Q: What does DFT-PBEsol give for BaCuSiGe₂ (I4mm)?
A: The bulk modulus is 76 GPa.

Task: estimate the DFT (r2SCAN) result for ScCu₂Zn (P6₃/mmc).
Answer: colour CIELAB (L*) 72, colour CIELAB (a*) 2, colour CIELAB (b*) 0.00 and colour CIELAB (C*) 2

Q: What does r²SCAN+rVV10 give for Re₂OCl₈ (C2/m)?
A: The electron density of states mass is 5.8 m_e, the effective density of conduction states at 300 K is 3.5e+20 per cm³, the distance to the next conduction band of its spin is 0.22 eV, the hole mass is 7.2 m_e, the hole density of states mass is 7.0 m_e and the effective density of valence states at 300 K is 4.7e+20 per cm³.

Task: estimate the DFT (r2SCAN) result for BaPd₂Ga₂Al (Cmcm).
Answer: electrons per atom (filled shells, Ga 4p) 2.3, band centre from the Fermi level (filled shells, Ga 4p) -2.74 eV, electrons per atom (filled shells, Al 3p) 2.3 and band centre from the Fermi level (filled shells, Al 3p) -3.37 eV

Q: What does r²SCAN+U give for Ca₂VWO₆ (I4/m)?
A: The Curie Weiss temperature is 18 K.

Q: What does r²SCAN+rVV10 give for RbK2Te3 (Cmcm)?
A: The permittivity at 633 nm (ε1) is 0.56 and the permittivity at 633 nm (ε2) is 0.28.

Q: What does DFT (r2SCAN) give for NbSi2 on InGaP2(001)?
A: The interface energy is 1.27 J/m².

Task: estimate the r²SCAN+rVV10 result for TeO₃(0001) deposited on hexagonal MoTe₂(0001).
Answer: work of separation 1.24 J/m², shortest distance across 1.90 Å and interface dipole 3.31 eV

Task: estimate the DFT (r2SCAN) result for Ca₂Ni₇ (R3̄m).
Answer: log moment slope with log volume 1.27 and hydrostatic bulk modulus 122 GPa

Task: estimate the r²SCAN+rVV10 result for BaSnS2 (Pm).
Answer: volume 27.8 Å³/atom
In experiments on BaSnS2 (P21/c), the volume is 28.57 Å³/atom (diffraction).

Q: What does DFT (r2SCAN) give for Cs3Ag2ZnF9 (P4/mmm)?
A: The mean Bader basin volume (Cs) is 29.7 Å³, the mean Bader basin volume (Ag) is 14.5 Å³, the mean Bader basin volume (Zn) is 9.1 Å³ and the mean Bader basin volume (F) is 13.5 Å³.

Q: What does DFT (r2SCAN) give for Ba2In6Sn3 (P-62m)?
A: The resistivity times mean free path along worst axis is 28.3 ×10⁻¹⁶ Ω m².